Li2Mg3Au2Cd (P-4m2) was studied in r2SCAN meta-GGA, where its colour CIELAB (L*) equals 91, its colour CIELAB (a*) equals -10, its colour CIELAB (b*) equals 51 and its colour CIELAB (C*) equals 52.
Within r2SCAN meta-GGA, NNi2Si2Sr (I4/mmm) is found to have a reflectance (450 nm) of 30 %, a reflectance (550 nm) of 35 %, a reflectance (633 nm) of 38 % and a reflectance (650 nm) of 41 %.
the sodium barium calcium nitride Na17Ba14CaN6 (P-1) was studied in r2SCAN meta-GGA (remark: metallic, and in good metals electrons carry most of the heat), where its bulk over shear modulus equals 2.24, its longitudinal sound speed equals 2.32 km/s, its transverse sound speed equals 1.23 km/s, its mean sound speed equals 1.37 km/s, its Debye temperature equals 118 K and its minimum lattice thermal conductivity equals 0.22 W/(m K).
the manganese indium chromium oxide MnInCrO4 (Imma) (T = 300 K) was studied in r2SCAN+U, where its lattice thermal conductivity (a) equals 23 W/(m K), its lattice thermal conductivity (b) equals 22 W/(m K) and its lattice thermal conductivity (c) equals 21 W/(m K).
the vanadium chromium hydride V2CrH6 (Immm) was studied in r2SCAN meta-GGA, where its bulk modulus equals 108 GPa.
intermetallic BaPtCd2 (Cmcm) was studied in r2SCAN meta-GGA, where its elastic constant (C11) equals 86.1 GPa, its elastic constant (C12) equals 28.0 GPa, its elastic constant (C13) equals 54.7 GPa, its elastic constant (C22) equals 56.1 GPa, its elastic constant (C23) equals 22.2 GPa and its elastic constant (C33) equals 71.8 GPa.
intermetallic SrIrCuZn (R3m) (-1.5% strain along [1-100], no Poisson relaxation) was studied in DFT (PBEsol), where its lowest optical phonon at the zone centre (negative if imaginary) equals 65.64 cm⁻¹.
Within DFT-LDA, Sr2AgAs (Fm-3m) (on the lattice of Ba2AgAs) (remark: doubtful: the gap is so narrow that the bands may be crossed or inverted) is found to have a calculated band gap of 0.05 eV.
K4Nb6O17 (Pna21) was studied in DFT (PBEsol), where its volume equals 15.5 Å³ per atom. Experiment gives K4Nb6O17 (Pna21) a volume of 15.55 Å³/atom (diffraction).
Hole carriers in Dy2O2S (P-3m1) was studied in r2SCAN + SOC, where its Seebeck coefficient at 600 K (doping 1e+18 per cm³) equals 674 μV/K, its Seebeck coefficient at 600 K (doping 1e+19 per cm³) equals 476 μV/K, its Seebeck coefficient at 600 K (doping 1e+20 per cm³) equals 284 μV/K and its Seebeck coefficient at 600 K (doping 1e+21 per cm³) equals 113 μV/K.
Fe3MgO12P3 (P1) was studied in r2SCAN+U, where its bulk modulus equals 22 GPa.
the calcium aluminum phosphide CaAl2P2 (P6_3/mmc) was studied in Boltzmann equation in r2SCAN+rVV10, where its share of the lattice thermal conductivity that is tunnelling between modes at 300 K by the Boltzmann equation in r2SCAN equals 1.27 %, its ratio of the best direction's lattice thermal conductivity to the worst's at 300 K by the Boltzmann equation in r2SCAN equals 1.55, its lattice thermal conductivity in its worst direction at 300 K by the Boltzmann equation in r2SCAN equals 12.65 W/(m K), its mean width of the phonons, as a share of their frequency, at 300 K by the Boltzmann equation in r2SCAN equals 0.62 % and its mean lattice thermal conductivity at 300 K by the Boltzmann equation in r2SCAN equals 17.27 W/(m K).
the titanium manganese rhodium silicide TiMnRhSi (F-43m) was studied in r2SCAN meta-GGA, where its largest shear thickness coupling k2 equals 0.6 %, its largest clamped film e31f equals 0.71 C/m² and its largest harvesting figure equals 1.1 GPa.
Within r2SCAN + SOC, the potassium silver antimonide K2AgSb (Cmcm) (remark: The undoped crystal's own electrons and holes change the coefficient by 10 μV/K or more up to 10¹⁸ per cm³ at 900 K, and the second set's often at heavier doping and lower temperature too. Those values hang on the gap, and on giving electrons and holes the same relaxation time. r2SCAN usually makes a gap too narrow. HSE06 gives these bands a gap of 1.67 eV) is found to have a undoped carriers of each sign (900 K) of 2.8e+16 per cm³.
Within r2SCAN meta-GGA, intermetallic Ho2Au2Sn(001) (P4_2/mnm) (top layer a half layer of Au, then 2 Ho) is found to have a work function of 3.44 eV.
CrErO6Te (P-31c) (T = 300 K) was studied in r2SCAN+U, where its lattice thermal conductivity (a) equals 13 W/(m K), its lattice thermal conductivity (b) equals 13 W/(m K) and its lattice thermal conductivity (c) equals 11 W/(m K).
MgCu3P2 (C2/m) was studied in r2SCAN meta-GGA, where its mean Bader charge (Mg) equals 1.68 e, its mean Bader charge (Cu) equals 0.14 e and its mean Bader charge (P) equals -1.05 e.
Within r2SCAN meta-GGA, intermetallic La11Mg9Ag4 (Cmmm) is found to have a mean Bader charge (La) of 0.84 e, a mean Bader charge (Mg) of -0.20 e and a mean Bader charge (Ag) of -1.87 e.
the sodium copper titanium selenide NaCu3TiSe4 (P-43m) (temperature: 900, bands: hse06, carriers: electrons, doping: 19) was studied in r2SCAN's bands fitted to HSE06's (with spin-orbit coupling), where its band gap of the bands used, in HSE06 with spin-orbit coupling equals 2.37 eV.
the potassium uranium chloride K5U2Cl12 (C2/m) was studied in r2SCAN+U, where its sizes of spin moments (with spin-orbit coupling, U) equals 2.20 μB and its net spin moment (with spin-orbit coupling) equals 4.77 μB per formula unit.
Within r2SCAN meta-GGA, intermetallic MoFe2Ni (P4/mmm) is found to have a mean Bader charge (Mo) of 0.51 e, a mean Bader charge (Fe) of -0.02 e and a mean Bader charge (Ni) of -0.47 e.
Within r2SCAN meta-GGA, the (10-11) facet of hafnium titanium nitride Hf6TiN8 (P6_3mc) is found to have an adsorption energy of whole H2 in r2SCAN of -0.25 eV.
the copper indium tin oxide CuInSn2O6 (R3) was studied in r2SCAN meta-GGA, where its calculated band gap equals 0.00 eV.
Within r2SCAN meta-GGA, intermetallic Nb2Rh2Pd (C2/m) is found to have a permittivity at 633 nm (ε1) of 0.22 and a permittivity at 633 nm (ε2) of 32.